Simulation summary

| Formula | Symmetry | Case | Theory | Remark | Result | expt. |
|---|---|---|---|---|---|---|
| Mn3NiO16P4 | Pm, #6 | - | r²SCAN+U | - | site moments (Ni) 1.64 μB | - |
| F12FrHg3Na4 | Im-3, #204 | - | r2SCAN | - | volume 15 Å³ per atom | - |
| N2NaNb | R-3m, #166 | - | r2SCAN | - | quadrupole coupling size (Nb) 11.9 MHz; highest NQR line (Nb) 1.98 MHz; field gradient Vzz (N) 0.59 ×10²¹ V/m²; field gradient's asymmetry (N) 0.00; quadrupole coupling size (N) 0.290 MHz; highest NQR line (N) 0.217 MHz | - |
| NaLiMoF6 | C2/c | - | r²SCAN+U | - | quadrupole coupling size (Li) 0.068 MHz; highest NQR line (Li) 0.038 MHz; field gradient Vzz (Mo) -16.0 ×10²¹ V/m²; field gradient's asymmetry (Mo) 0.23; quadrupole coupling size (Mo) 8.51 MHz; highest NQR line (Mo) 2.53 MHz | - |
| Al2CuIr2Ti2V | P-4m2, #115 | - | r2SCAN | - | unscreened plasma energy of free electrons 2.42 eV; sunlight absorbed by an opaque piece 50 %; daylight through a 10 nm film 20 %; mean interband ε2 from 800 to 2500 nm 19 | - |
| AgAlTe2(101) covered by AgInSe2(101), lattice match 2 | - | - | r²SCAN+rVV10 with HSE06 band edges | not checked against measurements | valence offset (film less substrate) -0.33 eV; conduction offset (film less substrate) -1.41 eV | - |
| Al8Ni | I4/mmm, #139 | - | r2SCAN | - | width of hyperbolic range 0.00 eV; mean interband ε2 from 800 to 2500 nm 69 | - |
| F6InMnMo | P-31c, #163 | - | r²SCAN+U | - | magnetisation 0.58 T | - |
| La5Te4Zn | I4/m, #87 | - | Eliashberg theory (on r²SCAN's linear response, with PBEsol's spin-orbit correction) | - | Sommerfeld coefficient γ in r2SCAN, with any correction for spin-orbit coupling 13.34 mJ/(mol K²); superconducting temperature by anisotropic Eliashberg theory in r2SCAN, with any correction for spin-orbit coupling 0.0 K; electron-phonon coupling λ 0.232; superconducting temperature by isotropic Eliashberg theory in r2SCAN, with any correction for spin-orbit coupling 0.0 K; product of λ and the phonons' mean square energy in r2SCAN, with any correction for spin-orbit coupling 33 meV²; logarithmic mean energy of the phonons that couple 10.5 meV | - |
| Ni15Y2Zn2 | R-3m, #166 | - | r2SCAN | - | states at the Fermi level per eV per atom of its element (Y 4d) 0.29; states at the Fermi level per eV per atom of its element (Ni 3d) 0.89; states at the Fermi level per eV per atom of its element (Zn 3d) 0.011 | - |
| ordered Ge0.5Si0.5O2 | P3_121, #152 | Si_i | r²SCAN with HSE06 band edges | - | transition level above valence band (+4/+3) 0.90 eV; transition level below conduction band (+4/+3) 5.61 eV; transition level above valence band (+3/+2) 0.97 eV; transition level below conduction band (+3/+2) 5.54 eV | - |
| SrNp2F11 | Ibam | - | r²SCAN+U | - | magnetisation 0.23 T; spin polarisation at Fermi level 100 % | - |
| AlMg2Rh3 | Cmmm, #65 | - | r2SCAN | - | elastic constant (C44) 90.5 GPa; elastic constant (C55) 88.2 GPa; elastic constant (C66) 73.9 GPa | - |
| ordered ZnSn0.5Si0.5P2 | I-4, #82 | self-localized hole | r2SCAN | no self-trapped carrier was found | trapping energy 0.00 eV | - |
| In3S4 | Cmmm, #65 | (210)-oriented surface | r2SCAN | - | surface energy 0.2 J/m² | - |
| LuCoC2 | Amm2 | - | revPBE | - | energy of formation -0.3 eV per atom | - |
| La3Pd3Sn2 | Cmcm, #63 | - | r2SCAN | the magnetic order is undecided | net moment 0.1 μB per atom | - |
| C12H11ClN4O | P-1, #2 | - | r²SCAN+rVV10 | - | mean electron mass 7.50 electron masses | - |
| CrN5Ti4 | I4/mmm, #139 | (001)-oriented surface, t_film = 10.4 Å | r2SCAN | not the ground state | work function 2.7 eV | - |
| ordered Mg0.25Cd0.75O | P-43m, #215 | N_O | r²SCAN with HSE06 band edges | - | unpaired electrons (charge +2) 1; unpaired electrons (charge +1) 2; unpaired electrons (charge 0) 1; unpaired electrons (charge -1) 0.00 | - |
| stannite Cu2GeTe4Zn | - | uniaxial [110] strain of -3% | PBEsol | - | energy relative to the unstrained cell 5.002 meV/atom; uniaxial stress, positive in tension -2.033 GPa | - |
| rhombohedral GeTe | - | -1.6% biaxial strain parallel to (10-10) | PBEsol | without LO-TO splitting | top optical phonon 123 cm⁻¹ | unstrained GeTe (R3m): highest zone-centre phonon 123 cm⁻¹ (Raman) |
| orthorhombic CuFe2S3 | - | - | HSE06 | - | isotropic shear modulus 23.3 GPa; isotropic Young's modulus 62.3 GPa; isotropic Poisson's ratio 0.338; elastic constant C11 96.1 GPa; elastic constant C12 41.1 GPa; elastic constant C13 44.3 GPa | - |
| AuCoSe4 | P2/m, #10 | - | r2SCAN | - | volume 21 Å³ per atom | - |